Computed values

Task: estimate the r²SCAN shifted to the HSE06 gap result for Na2Ta2(P2O7)3 (P63/m).
Answer: n(0) 1.63, high-frequency dielectric constant 2.65, optical constant n at 589 nm 1.65, optical anisotropy Δn in the long-wavelength limit 0.042, 589 nm birefringence 0.047 and reciprocal dispersive power 38

Task: estimate the HSE06 result for a neutral Ru vacancy in LaRu2GeP (I4mm) (25-atom cell, from the pure elements) (remark: doubtful: it includes the strain energy of another functional's geometry).
Answer: defect formation energy 2.24 eV

Task: estimate the r2SCAN result for V2Mn3Ga (Cmmm).
Answer: average volume per atom 13.7 Å³/atom

Q: What does r2SCAN give for MgGeTeO6 (P42nm) (temperature: 300, grain: 20)?
A: The phonon thermal conductivity along the c axis at 300 K from r2SCAN Boltzmann transport calculations is 26.16 W/m-K.

Q: What does vdW-DF3-opt2 give for rock-salt YS (Fm-3m)?
A: The average volume per atom is 20.7 Å³/atom.
In experiments on it, the volume is 20.65 Å³/atom (diffraction).

Task: estimate the r²SCAN+SOC result for Pb_Ti in FeB-type TiB (12.5% Pb-doped).
Answer: D(E) averaged from about 0.4 eV below to about 0.4 eV above EF 0.459 states/eV per atom

Q: What does r²SCAN+rVV10 give for P4/mmm NbRu (101) on top of I41/amd HfSiO4 (100), coincidence cell 4?
A: The shortest film–substrate distance is 2.07 angstrom and the interface dipole is 0.277 eV.

Task: estimate the r2SCAN result for Ca4Pd2Au5 (P2/m).
Answer: average Bader volume of Ca 13.4 Å³, average Bader volume of Pd 24.4 Å³ and average Bader volume of Au 28.2 Å³

Task: estimate the QSGW result for RbZnSb (P-6m2).
Answer: computed minimum vertical band gap 1.614 eV

Q: What does r2SCAN give for Rb2KCoH6 (Fm-3m)?
A: The conduction-band effective mass is 0.88 mₑ.

Task: estimate the PBEsol result for Pb2SnSTeSe (Cmcm).
Answer: average volume per atom 28.8 Å³/atom

Task: estimate the HSE06 result for InCu (P63/mmc) (at 10 GPa) (remark: without LO-TO splitting).
Answer: top zone-centre optical mode 282 cm-1

Task: estimate the r2SCAN result for CaPdUSe3 (P21/m).
Answer: mean Bader charge on calcium atoms 1.51 e, mean Bader charge on palladium atoms -0.17 e, mean Bader charge on uranium atoms 1.87 e and mean Bader charge on selenium atoms -1.07 e

Q: What does HSE06 give for Os_Si in non-crystalline Si36.36N18.18O45.45 (at.%) (mean of the individual site values) (remark: this method missed its lab check in oxides; a learned potential made the glass; HSE06 spreads holes too much in silica; often inside a band)?
A: The vertical charge transition level above the VBM, charge +1 to +2 is -1.06 eV, the energy separation from the vertical +1 → +2 level up to the conduction band edge is 6.65 eV, the vertical charge transition level above the VBM, charge -1 to -2 is 5.83 eV and the energy separation from the vertical -1 → -2 level up to the conduction band edge is -0.37 eV.

Task: estimate the r2SCAN result for Pb10O4(BO3)3I3 (Cc).
Answer: energy separation ΔE to the next valence band 0.00 eV

Q: What does r²SCAN+rVV10 give for P-62m Pd2Si(11-21) on P-3m1 La2O3(01-11)?
A: The shortest film–substrate distance is 1.66 angstrom and the interface dipole is 1.94 eV.

Task: estimate the HSE06 result for SeF (P1).
Answer: computed energy band gap 1.94 eV

Task: estimate the r²SCAN+U result for KCe2Cl4F3 (Cmmm).
Answer: hull distance 60 meV per atom and density 3.27 g cm⁻³

Task: estimate the r²SCAN+U result for K3Mn2Br2F5 (I4/mmm).
Answer: hull distance 20 meV per atom and density 3.51 g cm⁻³

Task: estimate the r2SCAN result for ZnAlON (Pmc21).
Answer: mass-specific isochoric heat capacity at 298 K 0.568 J/(g K)

Q: What does r2SCAN give for Co2RhIr2 (P-3m1)?
A: The compression modulus is 285 GPa.

Task: estimate the r2SCAN result for MgIrSn (Pnma).
Answer: imaginary dielectric function ε2 (interband only) at 3 eV 10 and imaginary dielectric function ε2 (interband only) at 5 eV 7.0

Task: estimate the r2SCAN result for Sr2Au3Ga4Si2 (Cmmm).
Answer: dNN(Si–Si) 2.45 angstrom, minimum gold–silicon bond distance d_min 2.46 angstrom, minimum gold–gallium bond distance d_min 2.61 angstrom and minimum strontium–gold bond distance d_min 3.31 angstrom

Task: estimate the r2SCAN result for Cd2BeO3 (Cmc21).
Answer: hull distance 82 meV per atom, crystal binding energy relative to isolated atoms 4.16 eV atom⁻¹ and density 6.47 g cm⁻³

Q: What does DD-RSH-CAM give for Al2GaPO7 (Cm)?
A: The computed energy band gap is 9.07 eV.

Q: What does r2SCAN give for Sc2TiNbN4 (P2/m)?
A: The elastic constant C44 is 191 GPa, the elastic constant C55 is 190 GPa, the elastic constant C66 is 178 GPa, the elastic constant C15 is -28.7 GPa, the elastic constant C25 is 29.1 GPa and the elastic constant C35 is 0.4 GPa.

Task: estimate the r2SCAN result for the (11-20) Fe6CoGe surface (R-3m).
Answer: electron work function 4.78 eV

Q: What does r2SCAN give for MgYRh4 (F-43m)?
A: The E_f is -0.56 eV atom⁻¹.

Task: estimate the r2SCAN result for Ta2NbSi6 (C222).
Answer: electron-phonon coupling parameter 0.386 and electron mean free path λ (300 K) 8.011 nm

Task: estimate the r²SCAN+U+rVV10 result for Cs2VI4Br2 (P-1).
Answer: magnitude of the V spin magnetic moment with spin-orbit coupling 1.24 μ_B and total spin moment M_spin with spin–orbit coupling (SOC) 1.05 μB per formula unit

Task: estimate the r2SCAN result for La2CuAuAl6 (P4mm).
Answer: computed energy band gap 0.00 eV

Task: estimate the r²SCAN+SOC result for Sn_Bi in Ba2ZnBi2 (C2/c) (1 of 12 replaced) (remark: doubtful).
Answer: substitutional energy 0.61 eV